Computed values

1. LuBiCl₆ [Amm2, orthorhombic]: HSE calculated energy band gap 4.1 eV
2. Sr₃CdCl₈ [R3̄m, rhombohedral]: vdW-DF3-opt2 net magnetic moment μ 0.0 μB per atom
3. Cs₃AgGe₄ [Pmmn, orthorhombic], temperature: 300: Boltzmann equation in PET-OMat, on a structure that the potential relaxed and DFT didn't MLIP-BTE fraction of phonon thermal conductivity arising from intermode tunneling at 300 K 26 %, τ_4ph⁻¹/τ_tot⁻¹ for heat-carrying phonons at T = 300 K (machine-learned potential, Boltzmann equation) 22 %, phonon mean free path at 50% cumulative lattice thermal conductivity at 300 K (BTE, machine-learning potential) 3.4 nm
4. MnTiO₄ [P2/c, monoclinic]: r2SCAN+U maximum atomic magnetic moment μ_max 2.59 Bohr magnetons, μ_0M 0.00 T, energy of the lowest non-ferromagnetic order relative to the ferromagnetic state -3 meV per magnetic atom
5. dicobalt phosphide [Fm3̄m, cubic]: GGA-PBEsol E_form -0.7 eV per atom; vs expt.: Co2P (Pnma): formation enthalpy -45 kcal/mol (298 K)
6. barium metal [I4/mmm, tetragonal]: GGA-PBEsol phonon resistivity ρ_ph perpendicular to c at T = 300 K 30.43 uOhm cm, phonon-induced electrical resistivity in the c direction at 300 K 30.31 uOhm cm, EPC constant λ 0.272, electron mean free path at 300 K 9.377 nm; vs expt.: Ba (Im-3m): resistivity 36 μΩ cm (293 K), resistivity 33.2 μΩ cm (polycrystal, 293 K, handbook value)
7. Cd₂STe [P4̄m2, tetragonal], -0.75% biaxial strain in the (001) plane: GGA-PBEsol calculated energy band gap 0.4 eV
8. Zn₂GaAl₃O₈ [P1, triclinic], neutral gallium-on-aluminum antisite defect (Ga_Al) (site 1 of 3), 28-atom cell, from the pure elements: MACE-MPA-0 (machine-learned potential) E_form 2.5 eV
9. BaBeSn3 [Pm-3m]: r²SCAN E_form 0.0 eV per atom
10. Cd₂SbI [I4̄2d, tetragonal], carriers: electrons: PBEsol, with HSE06's band energies relative contribution of acoustic phonons to the resistivity for conduction electrons, to the nearest 5 per cent 5 %, m*_DOS (electrons, HSE06 bands) 0.11 m0
11. Mg2ZnO3 [I4/mmm], +0.75% biaxial strain in the (001) plane: GGA-PBEsol ε_s 14
12. ZrTiSn [P6₃/mmc, hexagonal]: r²SCAN V/N 20 Å^3/atom